Calculated properties

Mn15O20Br6 [Fm-3m]
functional: r2SCAN+U
Mn-projected mean phonon frequency: 268 cm⁻¹
O-projected mean phonon frequency: 460 cm⁻¹
Br-projected mean phonon frequency: 112 cm⁻¹

C12H10CdCl2N6S2 [P2/c]
functional: r2SCAN+rVV10
n-type DOS effective mass: 3.1 m_e
Nc at room temperature: 1.4e+20 cm^-3
energy offset of the second conduction band from the first: 0.03 eV
hole mass: 6.7 m_e
hole density-of-states effective mass: 8.1 m_e
effective density of states for holes at room temperature: 5.8e+20 cm^-3

WFeRh2 [P4/mmm]
functional: r2SCAN + SOC
spin magnetization: 0.41 T

ordered MgSn0.5Si0.5N2 [I-4]
functional: r2SCAN
total-energy difference E − E(ordered I-42m): -24.94 meV atom⁻¹

V3.833Ti1.167Se4 [I4/m], random solid solution
functional: r2SCAN
heat of formation: -0.93 eV/atom

Co2CuAl3 [P3m1]
functional: SevenNet-0 (machine-learned potential)
V/N: 13.5 Å³ per atom

Nb3CrC3 [R3m], (0001) plane strained biaxially by +1.5%, remaining dimensions unchanged
functional: PBEsol
D(E) averaged from about 0.2 eV below to about 0.2 eV above EF: 0.340 states/eV per atom
E_strained − E_unstrained: 10.52 meV atom⁻¹
average of the two in-plane principal stresses (tension taken as positive): 9.755 GPa

CrMnCuAu [I-4m2]
functional: r2SCAN
⟨q_Bader⟩(Cr): 0.71 e
⟨q_Bader⟩(Mn): 0.62 e
⟨q_Bader⟩(Cu): -0.17 e
⟨q_Bader⟩(Au): -1.15 e

RbAgZrSe3 [P21/m]
functional: r2SCAN+rVV10
V/N: 26.8 Å³ per atom

ordered Nb0.5Ta0.5Al [Cmmm]
functional: r2SCAN
heat of formation: -0.31 eV/atom

La3Ni2Al3 [Cmcm]
functional: r2SCAN
incompressibility: 53 GPa

pyrochlore lanthanum stannate
functional: HSEsol
calculated electronic band gap: 4.59 eV
measured: band gap 4.3 eV (pyrochlore)

TiNi6Ge [P4/mmm]
functional: r2SCAN
heat of formation: -0.34 eV/atom

K2Ca3Rh9P7 [P-6], (12-30)-oriented surface
functional: r2SCAN+rVV10
surface energy per unit area: 1.10 J/m2

rutile (titanium dioxide), C atom occupying an O lattice site (CO)
functional: r2SCAN with HSE06 band edges
remark: further charges may be stable
ZPL (h⁺ capture at q = -2): 2.16 eV
Franck-Condon shift dFC for capture of a hole by a center of charge -2: 0.70 eV
mean phonon energy ħω for hole capture at q = -2: 68 meV
lower limit on the Huang–Rhys factor for hole capture by a center of charge -2: 10.3
classical nonradiative hole-trapping barrier (defect charge -2 before capture): 0.76 eV
emission peak energy for radiative hole capture in charge state -2: 1.46 eV

Cd3SnSi2O8 [C2/m]
functional: PBEsol+U
remark: doubtful
hole effective mass mh* harmonically averaged over directions: 5.567 m_e

V2B3 [Cmcm]
functional: r2SCAN
V/N: 8.2 Å³ per atom
measured: volume 8.41 Å³/atom (diffraction)

TmCo3B2 [P6/mmm]
functional: r2SCAN
main component Vzz of the EFG tensor at Co: 4.58 ×10²¹ V/m²
asymmetry parameter of the electric field gradient at Co: 0.52
absolute value of eQV_zz/h at the cobalt nucleus: 46.5 MHz
highest ν_NQR(Co): 9.69 MHz
main component Vzz of the EFG tensor at B: -0.26 ×10²¹ V/m²
asymmetry parameter of the electric field gradient at B: 0.04

CaNiPd [Imma]
functional: r2SCAN
worst-axis ρ0λ: 17.1 ×10⁻¹⁶ Ω m²
spin polarization P of the electric current: 9 %

Pd5As3 [P21/m]
functional: r2SCAN+rVV10
heat of formation: -0.34 eV/atom

CaNi4B [P6/mmm], (10-10) surface, ending in Ca2Ni2 over NiB
functional: r2SCAN
work function Φ: 3.50 eV

rubidium trisulfide [Cmc21]
functional: r2SCAN+rVV10
heat of formation: -0.98 eV/atom

Cs7Au5O2 [Immm]
functional: HSE06 + SOC
thermopower of the undoped material at 900 K assuming DOS-proportional scattering: -956 uV/K

brannerite (UTi2O6)
functional: r2SCAN+U
calculated minimum direct band gap: 1.44 eV
calculated band gap including spin-orbit coupling: 1.18 eV

Ca2PdCuP2 [P-6m2]
functional: SCAN
D(E) averaged from about 0.2 eV below to about 0.2 eV above EF: 0.201 states/eV per atom

MgInBr3 [Pnma]
functional: r2SCAN+rVV10
main component Vzz of the EFG tensor at Mg: 0.29 ×10²¹ V/m²
asymmetry parameter of the electric field gradient at Mg: 0.87
absolute value of eQV_zz/h at the magnesium nucleus: 1.41 MHz
highest ν_NQR(Mg): 0.381 MHz
main component Vzz of the EFG tensor at In: -2.86 ×10²¹ V/m²
asymmetry parameter of the electric field gradient at In: 0.42

Mg3Ir2RhSi3 [P-62m]
functional: PET-OMAD-S (machine-learned potential)
lowest optical-branch frequency at the BZ center (negative for an imaginary mode): 101.2 cm⁻¹

MgTi8S16 [P-3m1]
functional: r2SCAN+rVV10
relaxation strain of the exfoliated layer: 0.0 %
layer-to-layer distance in the crystal: 11.85 Å
closest interlayer contact distance: 3.50 Å

ordered AlP0.125As0.375Sb0.5 [C2]
functional: PBEsol
V/N: 25.5 Å³ per atom

Sr4CoFeN4 [P21/m]
functional: r2SCAN
V/N: 18.7 Å³ per atom

Tb7MnI12 [R-3]
functional: r2SCAN+rVV10
single-axis rms displacement u_rms (Tb, 298 K): 0.110 Å
single-axis rms displacement u_rms (Mn, 298 K): 0.100 Å
single-axis rms displacement u_rms (I, 298 K): 0.136 Å

ordered Hf0.5Ti0.5ZrNiSi3 [Cm]
functional: r2SCAN
heat of formation: -0.44 eV/atom